KMnO2 (Pmc21) by r²SCAN+U+rVV10 => E_form -2.0 eV atom⁻¹
Cs1 Pa1 Te3 (P63/mmc) by r²SCAN+rVV10 => E_form -1.1 eV atom⁻¹
Se2 Si1 (Pna21) by r²SCAN+rVV10 => E_form -0.5 eV atom⁻¹ [measured: Se2 Si1 (Ibam): formation enthalpy -180 kJ/mol (298 K, thermochemical tables)]
B2 Ru3 Th1 (P6/mmm) by r2SCAN meta-GGA => E_form -0.5 eV atom⁻¹
Ca2 Mn4 Si4 Th1 (I4/mmm) by r2SCAN meta-GGA => E_form -0.6 eV atom⁻¹
Br3 Cl2 F3 (P1) by r²SCAN+rVV10 => E_form -0.5 eV atom⁻¹
Ti2CIn MAX phase by DFT (PBEsol) => E_form -0.8 eV atom⁻¹
O4 Sr1 W1 (I-42m) by HSE06 hybrid DFT => E_form -2.6 eV atom⁻¹ [measured: O4 Sr1 W1 (I41/a): formation enthalpy -393 kcal/mol (298 K)]